Simulation summary

1. CaZnGa2 (space group R-3m): hybrid DFT (HSE06) calculated bandgap 0.00 eV
2. SnGe (space group Pnnm): DFT (r2SCAN) calculated bandgap 0.00 eV
3. RuY$_{7}$S$_{5}$ (space group Cmc2$_{1}$): DFT (r2SCAN) calculated bandgap 0.00 eV
4. IrSiP (space group Pmn21): DFT (r2SCAN) (remark: doubtful: the gap is so narrow that the bands may be crossed or inverted) calculated bandgap 0.10 eV
5. Cs2SrVCl6 (space group Fm-3m): hybrid DFT (HSE06) calculated bandgap 4.31 eV
6. GaBi$_{2}$S$_{4}$Cl (space group C2/m): hybrid DFT (HSE06) calculated bandgap 2.14 eV
7. CoSeCl (space group C2/m): hybrid DFT (HSE06) calculated bandgap 2.14 eV
8. GeMoO$_{4}$ (space group P2/c): DFT (r2SCAN) calculated bandgap 0.25 eV
9. BaSrSTe (space group R3m): hybrid DFT (HSE06) calculated bandgap 2.36 eV
10. alpha-aluminum(III) oxide: hybrid DFT (HSE06) calculated bandgap 8.10 eV [measured: band gap = 9.0 eV]
11. Tm$_{3}$PmLi$_{4}$Se$_{8}$ (space group R-3m): DFT (r2SCAN) (remark: 4f levels left out) calculated bandgap 1.97 eV
12. TiRh$_{2}$Na$_{2}$O$_{6}$ (space group C2/m): hybrid DFT (HSE06) calculated bandgap 3.17 eV
13. SbP$_{3}$Se$_{6}$ (space group P2$_{1}$/m): evGW@r2SCAN calculated bandgap 0.68 eV
14. Tl2SrSe2 (space group R-3m): HSE06+D3 calculated bandgap 1.74 eV
15. PtRhRu$_{2}$ (space group P2/m): DFT (LDA) calculated bandgap 0.00 eV
16. CuRhTi$_{4}$ (space group Cmmm), lattice fixed to that of Hf$_{4}$RhCu: DFT (r2SCAN) calculated bandgap 0.00 eV
17. NbTaS$_{4}$ (space group R3m), SL with (m, n) = (1, 1): HISS calculated bandgap 0.00 eV
18. (001)-oriented VTiGe surface (space group I4/mmm), film thickness 6.9 Å: hybrid DFT (HSE06) calculated bandgap 0.00 eV
19. MgYB$_{4}$ (space group P6/mmm), SL with (m, n) = (1, 1): HISS calculated bandgap 0.00 eV
20. TcTa$_{2}$K$_{3}$O$_{8}$F (space group Cmmm): hybrid DFT (HSE06) calculated bandgap 2.51 eV
21. bismuth vanadium tetraoxide (space group Cmce): DFT (r2SCAN) calculated bandgap 1.64 eV
22. AlScMnSe$_{4}$ (space group P3m1): hybrid DFT (HSE06) calculated bandgap 0.00 eV
23. Cd$_{2}$Sn$_{2}$As$_{2}$BiSb (space group C2): hybrid DFT (HSE06) (remark: doubtful: the gap is so narrow that the bands may be crossed or inverted) calculated bandgap 0.09 eV
24. Rb2Au2PuSe4 (space group C2/m): hybrid DFT (HSE06) calculated bandgap 0.51 eV
25. PbAg$_{2}$SrCl$_{6}$ (space group R-3), uniaxially strained by -1.5% along [1-100]: SG4 (remark: doubtful: the k-points may have missed a band edge, or a crossing of bands) calculated bandgap 3.19 eV
26. LuCl3 (space group C2/m): hybrid DFT (HSE06) calculated bandgap 6.16 eV
27. Ir$_{2}$AlBa$_{5}$O$_{11}$ (space group Pnma): hybrid DFT (HSE06) calculated bandgap 1.40 eV
28. C18H10F6 (space group P-1), at 2 GPa: MVS calculated bandgap 1.48 eV
29. TeSe (space group F-43m): hybrid DFT (HSE06) calculated bandgap 0.00 eV [measured: Se0.5Te0.5 (alloy, P3121): optical gap = 0.75 eV (approximate, nominal composition, optical absorption)]
30. Mg$_{2}$SiS$_{2}$O$_{6}$F$_{8}$ (space group C2/m): r2SCAN+rVV10 calculated bandgap 7.00 eV
31. Cd$_{31}$SiSe$_{24}$S$_{8}$ (space group Cm): HSEsol calculated bandgap 0.84 eV
32. Zn3PBr2Cl (space group Pm): hybrid DFT (HSE06) calculated bandgap 2.83 eV